Computed values

Q: What does an estimate of Ce³⁺'s light (r2SCAN+U ΔSCF and a learned potential's force constants, scaled to measurement) give for Sr3GeO5 (P4/ncc)?
A: The estimated photon energy of 5d → 4f emission from trivalent cerium is 2.75 eV.

Q: What does an estimate of Ce³⁺'s light (r2SCAN+U ΔSCF and a learned potential's force constants, scaled to measurement) give for Ba2Sr2Ca2H7Cl4F (No. 25)?
A: The estimated photon energy of 5d → 4f emission from trivalent cerium is 1.54 eV.

Task: estimate the an estimate of Ce³⁺'s light (r2SCAN+U ΔSCF and a learned potential's force constants, scaled to measurement) result for RbSr(CO3)F (P-6m2).
Answer: estimated photon energy of 5d → 4f emission from trivalent cerium 3.74 eV

Task: estimate the an estimate of Ce³⁺'s light (PBEsol ΔSCF and a learned potential's force constants, scaled to measurement) result for CaMgPO3N (No. 62).
Answer: estimated photon energy of 5d → 4f emission from trivalent cerium 3.28 eV

Q: What does an estimate of Ce³⁺'s light (PBEsol ΔSCF and a learned potential's force constants, scaled to measurement) give for Cs2NaGdHF5 (Amm2) (site: Gd1)?
A: The estimated photon energy of 5d → 4f emission from trivalent cerium is 2.44 eV.

Q: What does an estimate of Ce³⁺'s light (PBEsol ΔSCF and a learned potential's force constants, scaled to measurement) give for strontianite (SrCO3) (Pnma)?
A: The estimated photon energy of 5d → 4f emission from trivalent cerium is 3.36 eV.